Computed values

Bi2RhLi (space group P-3m1, trigonal) | DFT-r2SCAN | compression modulus: 46 GPa
Te2O5 (space group P21, monoclinic) | DFT-r2SCAN | volume per atom: 14 Å³/atom; vs measured: volume 13.85 Å³/atom (diffraction)